r2SCAN gives Na<sub>2</sub>LiPd<sub>4</sub>In (space group P4/mmm) an incompressibility of 66 GPa.
r2SCAN gives BaCo<sub>2</sub>Ga<sub>2</sub> (space group I4/mmm) an incompressibility of 45 GPa.
PBEsol predicts that YAgO<sub>2</sub> (space group P6<sub>3</sub>/mmc) has an incompressibility of 117 GPa.
r2SCAN gives CrBO3 (space group R-3c) an incompressibility of 214 GPa.
GFN1-xTB (tight binding) gives MoSSe (space group P-3m1) (remark: doubtful: it relaxed to a cell whose proportions differ from the given one's by over 8%) an incompressibility of 48 GPa.
PBEsol gives α-ZrSi (space group Pnma) an incompressibility of 152 GPa.
r2SCAN+D3(BJ) gives TiNbCN (space group P4/mmm) an incompressibility of 309 GPa.
PBEsol gives scheelite-type SrMoO<sub>4</sub> (space group I4<sub>1</sub>/a) an incompressibility of 72 GPa. Measurements on it find a bulk modulus of 73 GPa.
r2SCAN+rVV10 predicts that RaHgPo<sub>2</sub> (space group I4/mcm) has an incompressibility of 32 GPa.
PBE gives Mg<sub>2</sub>Cu<sub>3</sub>Zn (space group R-3m) an incompressibility of 87 GPa.
r2SCAN+rVV10 gives SrAu<sub>2</sub>GeSe<sub>4</sub> (space group I222) an incompressibility of 33 GPa.
MACE-MPA-0 (machine-learned potential) gives NbMo (space group P4/mmm) (m/n superlattice, m = 3, n = 3) an incompressibility of 248 GPa.
MACE-MPA-0 (machine-learned potential) gives Ta<sub>2</sub>VWC<sub>2</sub> (space group P3m1) an incompressibility of 285 GPa.
r2SCAN gives KTa(PO<sub>4</sub>)<sub>2</sub> (space group R-3) an incompressibility of 18 GPa.
PBEsol gives BeHgS<sub>2</sub> (space group P-4m2) an incompressibility of 76 GPa.
r2SCAN predicts that WIrBeB<sub>3</sub> (space group Pmc2<sub>1</sub>) has an incompressibility of 269 GPa.
EAM (force field) predicts that PtCu<sub>2</sub>Al<sub>2</sub> (space group C2/m) has an incompressibility of 122 GPa.
PBEsol predicts that A15-type V<sub>3</sub>Ge has an incompressibility of 201 GPa. In experiments on it, the bulk modulus is 170 GPa (300 K).
PET-OMAD-S (machine-learned potential) gives chernovite-(Y) (YAsO<sub>4</sub>) an incompressibility of 133 GPa. As measured, it has a bulk modulus of 142 GPa (zircon, powder, 300 K, high-pressure XRD).
PBE predicts that HoAl<sub>3</sub> (space group R-3m) has an incompressibility of 75 GPa.
r2SCAN gives Os2TiGa (space group Fm-3m) an incompressibility of 267 GPa.
PET-OMAD-S (machine-learned potential) gives Mg<sub>2</sub>Ag<sub>2</sub>BiSb (space group P-4m2) an incompressibility of 59 GPa.
PBEsol gives Au2CuIn (space group P-6m2) an incompressibility of 121 GPa.
PET-OMAD-S (machine-learned potential) predicts that SrSn3Te4 (space group Pm-3m) has an incompressibility of 42 GPa.